First-principles data

- platinum(II) sulfate (space group P4₂/m), at 600 K: r2SCAN cutoff frequency for 50% of the phonon heat transport in 100 nm grains 79 1/cm, cutoff frequency for 90% of the phonon heat transport in 100 nm grains 177 1/cm
- HfSnO₄ (space group Pmmm): PET-OMat-S (machine-learned potential) volume per atom 12.7 A^3/atom
- TiFeSb (space group P6₃mc): optB88-vdW net spin moment 0.30 μB/atom
- NaAlSi3O8 (space group Pc): r2SCAN average net Bader charge per Na atom 0.91 e, average net Bader charge per Al atom 2.58 e, average net Bader charge per Si atom 3.35 e, average net Bader charge per O atom -1.69 e
- Pt(IO₃)₄ (space group P1̄): r2SCAN+rVV10 calculated E_g^dir (with SOC) 2.27 eV
- Mg₂Co₃ (space group C2/m): r2SCAN net magnetization 0.82 T, spin polarisation P(E_F) -51 %
- trigonal MgI₂(0001) deposited on cubic Rb₂SnCl₆(111): r2SCAN+rVV10 with HSE06 band edges valence band lineup (MgI₂ measured from Rb₂SnCl₆) 1.28 eV, conduction band lineup (MgI₂ measured from Rb₂SnCl₆) 1.64 eV
- ZrPd8 (space group I4/mmm): EAM (force field) volume per atom 15.7 A^3/atom
- AuAlTe₂ (space group Ibam): r2SCAN+rVV10 and r2SCAN strongest infrared line wavenumber 289 1/cm, infrared intensity I_IR of the strongest IR-active phonon 369 km/mol, total IR intensity 750 km/mol, ω_LO,max 327 1/cm
- SbSiTe₃ (space group R3m): r2SCAN+rVV10 density ρ 6.08 g/cc, formation energy with respect to competing phases 146 meV/atom, crystal binding energy relative to isolated atoms 3.02 eV atom⁻¹, density of states at the Fermi level 0.46 per eV per atom
- HfTaGe (space group Fmmm): LDA N(E) within ~0.2 eV of E_F 0.518 states/eV per atom
- BaCu₉Ge₄ (space group I4/mcm): r2SCAN L* (CIELAB colour) 84, CIELAB red-green coordinate a* -3, colour coordinate b* 8, C*_ab 9
- CaAlSn (space group P6₃/mmc): r2SCAN real dielectric function ε_1(633 nm) 18, imaginary permittivity ε″ at 633 nm 31
- Na₂CoGeO₄ (space group Pmn2₁): r2SCAN+U volume per atom 13.3 A^3/atom; vs experimental value: Na2CoGeO4 (Pc): volume = 13.38 Å³/atom (diffraction)
- Ba₂NiZn₄ (space group I4/mmm): r2SCAN Ni quadrupolar coupling constant C_Q (absolute value) 7.58 MHz, highest pure quadrupole resonance frequency of nickel 3.79 MHz
- (101) ordered Ba₂.₅Ca₀.₅Mg₂ surface (space group P4/mmm), 16.7 Å film: HSE06 (remark: doubtful: it includes the strain energy of another functional's geometry) specific surface energy 0.48 J/m²